First-principles data

Crystal & Space group & System & Method & Calculated VBM–CBM gap [eV] & measured \\
\hline
Li2MnSbSe4 & P2/m, #10 & - & HSE06 & 0.00 & - \\
CuNiPdSi3Y3 & P-6, #174 & +2.4% (0001) biaxial strain, out-of-plane dimension fixed & HSE06 & 0.00 & - \\
BrGeI & C2/m, #12 & - & HSE06 & 2.73 & - \\
TaWMo2As4 & Amm2 & on the lattice of TaWMo2P4 & HSE06 & 0.00 & - \\
Sr2UPbO6 & Fm-3m & - & HSE06 & 2.32 & - \\
CH3ClN4O4 & P21/c, #14 & - & HSE06 & 6.23 & - \\
AuPdZr4 & I422, #97 & - & PBEsol & 0.00 & - \\
Li3Ce2AgSe6 & C2/m & - & HSE06 & 1.36 & - \\
Sc3Zn2In & P4/mmm & (110) surface, 11.7 Å film & PBEsol & 0.00 & - \\
Sc3Se3S & I4132 & - & HSE06 & 0.00 & - \\
BNbSe & R-3m, #166 & - & HSE06 & 0.00 & - \\
Zn4OSe3 & P-43m & - & HSE06 & 1.38 & - \\
MoSe4W & P-6m2, #187 & - & HSE06 & 1.42 & Mo0.5W0.5Se2 (monolayer, P63/mmc): optical gap 1.65 eV (monolayer, 12 K, photoluminescence) \\
Pb7Sc3 & Cmmm, #65 & using the Gd3Pb7 cell parameters & HSE06 & 0.00 & - \\
YZr5 & Cm, #8 & - & r²SCAN & 0.00 & - \\
Mg3ZnSeTe3 & Cm & +1.5% biaxial strain in the (100) plane & HSE06 & 2.47 & - \\
AgAlCu2Te4 & I-42m, #121 & - & MS-PBEl & 0.00 & - \\
Pa2Se7U2 & Imm2, #44 & - & HSE06 & 0.22 & - \\
TiSiO4 & F-43m & +3% biaxial strain in the (001) plane & r²SCAN & 4.30 & - \\
GeSi7Ti4 & P4mm, #99 & using the W4GeSi7 cell parameters & HSE12s+SOC & 0.00 & - \\
AgAlF5 & Immm, #71 & - & HSE06 & 2.66 & - \\
C6H24F2N12O10P2 & P1, #1 & - & HSE06 & 6.30 & - \\
In2S2ScSi & C2/c, #15 & under an applied pressure of 2 GPa & r²SCAN & 0.00 & - \\
Al2BaIn6 & P4/mmm, #123 & - & AM05 & 0.00 & - \\
Na6Be8O11 & P-1 & - & GW (G0W0 from r2SCAN) & 7.01 & - \\
zeta-FeZn13 & - & biaxial ε_∥ = -1.2%, (001) plane & r2SCAN+rVV10 & 0.00 & - \\
Cs5F2O4Ru & Amm2, #38 & - & HSE06 & 1.77 & - \\
hexagonal diamond Si & P63/mmc & - & PBE0 & 1.62 & band gap 1.2 eV (4-layer polytype, optical transmission) \\
C2Nb4PSn & P-6m2, #187 & using the Nb4GaC2P cell parameters & HISS & 0.00 & - \\
chalcopyrite CaGeN2 & - & - & HSE06 & 4.03 & - \\
rhombohedral Cr2S3 & R-3 & - & GW (G0W0 from r2SCAN) & 1.43 & band gap 0.98 eV (powder, UV-Vis absorption) \\
Ba2CeNaSe4 & P2/m, #10 & - & HSE06 & 2.10 & - \\